Formula  Symmetry  System  Theory  Result  lab value
Au₄In₂Ge  P1̄  -  DFT-r2SCAN  computed band gap with SOC 0.00 eV  -
W₀.₅Mo₀.₅Se₂  P6₃/mmc  substitutionally disordered alloy  DFT-HSE06  computed band gap with SOC 1.41 eV; computed direct gap E_g^dir 1.85 eV; computed bandgap bowing coefficient b 0.02 eV  Mo0.5W0.5Se2 (monolayer, P63/mmc): optical gap = 1.57 eV (monolayer, 300 K, photoluminescence), optical gap = 1.57 eV (monolayer, 300 K, photoluminescence)